| formula | space group | system | experimental value | theory | V/N [A^3/atom] |
|---|---|---|---|---|---|
| Cs2CdGe3S8 | P212121, no. 19 | - | volume = 28.32 Å³/atom (293 K, diffraction) | r2SCAN0 | 29.9 |
| 1T-tantalum diselenide | P-3m1, no. 164 | - | TaSe2 (P63/mmc): volume = 21.67 Å³/atom (diffraction) | rev-vdW-DF2 | 21.8 |
| Mn5Si2Al | I4/mmm, no. 139 | - | - | MACE-MPA-0 (machine-learned potential) | 11.3 |
| Y6Si2PTe3 | C2/m, no. 12 | - | - | PET-OMat-S (machine-learned potential) | 26.9 |
| Mg2Ti3 | P4/nmm | - | - | r2SCAN meta-GGA | 19.1 |
| beta-beryllia | - | -2% uniaxial deformation along [110] | unstrained BeO (P42/mnm): volume = 6.97 Å³/atom (diffraction) | r2SCAN meta-GGA | 7.0 |
| Ti2NbN3 | Immm | - | - | MS-B86bl | 10.0 |
| BeZn3Te4 | I-42m, no. 121 | - | - | PET-OMAD-S+D3(BJ) (machine-learned potential) | 25.4 |
| CdHg4Se3Te2 | Imm2 | - | - | PET-OMat-S (machine-learned potential) | 33.1 |
| Ca2AsPS6 | R3, no. 146 | (0001) biaxial strain, ε = -1% | - | rVV10 | 24.1 |
| Au2ZnAl2 | P-3m1, no. 164 | - | - | r2SCAN meta-GGA | 17.3 |
| Ni2PtAl5 | Imm2 | - | - | HSE06 hybrid DFT | 13.4 |